At the PBEsol+DMFT at 600 K with a fixed double counting level, VPdAu (space group Imm2) (double counting: fixed, bands: pbesol, kelvin: 600) shows a magnetic-ion share of the DMFT DOS at the gap edge where that share is smaller (0 if gapless or if a wide band sets the gap) of 0.00 %.
According to r²SCAN+rVV10, Ni(SCN)2 (space group C2/m) (for T = 300 K) has a cubic-to-harmonic force ratio in percent at classical thermal displacements of 16.
At the DFT (r2SCAN) level, LiPd7 (space group Fm-3m) shows a heat of formation of -0.2 eV/atom.
According to AM05, Sc3Ti5P8 (space group R-3m) has a DOS near E_F (about ±0.4 eV) of 0.527 states/eV per atom.
According to DFT (r2SCAN), Ho-211 (BaHo2CuO5) (remark: 4f levels left out; 4f moments left out) has a rate of change of the band gap with pressure of 1.1 meV/GPa, a theoretical change in band gap per unit volumetric strain of -0.15 eV, a theoretical change in the smallest direct energy gap per unit volumetric strain of -0.10 eV, a normalized volume derivative of the magnetic moment, (V/M)(dM/dV) of 0.05 and a hydrostatic bulk modulus of 137 GPa.
At the DFT (r2SCAN) level, LaIrZnAl (space group R3m) shows a 400–700 nm absorption cross section per volume of a sphere in water in the small-particle limit of 20 μm²/μm³ and a 700–1350 nm absorption cross section per volume of a sphere in water in the small-particle limit of 5.3 μm²/μm³.
According to DFT (r2SCAN), Pt5InTe (space group P4/mmm) has a 400–700 nm absorption cross section per volume of a sphere in water in the small-particle limit of 14 μm²/μm³ and a 700–1350 nm absorption cross section per volume of a sphere in water in the small-particle limit of 3.6 μm²/μm³.
At the DFT (r2SCAN) level, Sc3TiN4 (space group Cmmm) shows an elastic stiffness constant C11 of 477 GPa, an elastic stiffness constant C12 of 116 GPa, an elastic stiffness constant C13 of 107 GPa, an elastic stiffness constant C22 of 478 GPa, an elastic stiffness constant C23 of 115 GPa and an elastic stiffness constant C33 of 473 GPa.
When Cu2CdGeSe4 (stannite, I-42m) is measured, the density is 5.707 g/cm³ (300 K, X-ray). At the DFT (r2SCAN) level, Cu2CdGeSe4 (space group Pc) shows an energy above the ground-state hull of 15 meV/atom, an energy of cohesion of 3.26 eV/atom and a crystal density of 5.63 g cm⁻³.
As measured, TiGe2 (Fddd) has a = 8.618, b = 5.037, c = 8.796 Å (powder XRD, on the paper's own axes) and a density of 6.69 g/cm³ (TiSi2 type, X-ray). According to DFT (r2SCAN), C54 TiGe2 (space group Fddd) has a cell length a of 5.044 Å, a cell parameter along the b axis of 8.623 Å, a unit cell dimension c of 8.736 Å, a crystal density of 6.752 g cm⁻³, an avg. NN distance r_NN of 2.618 Å and a separation of the closest pair of atoms of 2.618 Å.
At the r²SCAN+rVV10 level, BaYAgTe2S (space group Cmcm) (for T = 600 K) shows a phonon frequency below which 50% of the heat is carried of 34 cm^-1 and a phonon frequency below which 90% of the heat is carried of 94 cm^-1.
According to r²SCAN+rVV10, Tl4Pu3ZrS8 (space group R-3m) has an average volume per atom of 26 Å³/atom.
According to DFT (r2SCAN), S migration by the vacancy mechanism in GeO2 (space group P42/mnm) (rutile, on O's site, paired with a vacancy of O, charge +2) has a (0 0 1) in-plane migration barrier of 2.17 eV and an upper-bound migration barrier for 3D percolation of 2.60 eV.
At the phonons alone in r²SCAN, at 300 K level, C15 ScNi2 shows an electron mean free path λ at 300 K (r2SCAN) of 5.8 nm.
At the r²SCAN+rVV10 level, K4ScPu3S8 (space group R-3m) shows a ΔE to next VB (same spin) of 0.00 eV and an energy offset to the valence-band maximum of the other spin channel of 1.80 eV.
According to PBEsol+D3(BJ), CsRb2P (space group Fm-3m) has a lowest zone-centre optic mode frequency (negative when imaginary) of 72.88 cm^-1.